Computed values

## BeZnSi₂P₄ (I4̄, No. 82), ion: Mn2+, site: Zn
a hybrid's calculation of manganese's light (HSE06 ΔSCF on r2SCAN+U's structure, scaled to measurement) results
remark: relaxed in a mixed state, so perhaps too high
energy of Mn²⁺'s emission: 1.55 eV